- rock-salt YS in Fm-3m: PET-OMAD-S (machine-learned potential) vL (polycrystal) 5.518 km/s, isotropic aggregate VS 2.870 km/s, ΘD (elastic) 350.5 K [measured: longitudinal speed of sound = 5.79 km/s (from the elastic constants, on a single crystal), transverse speed of sound = 3.181 km/s (single crystal, isotropic average of ultrasonic single-crystal elastic constants), Debye temperature = 387 K (NaCl structure, from elastic constants, from measured elastic constants)]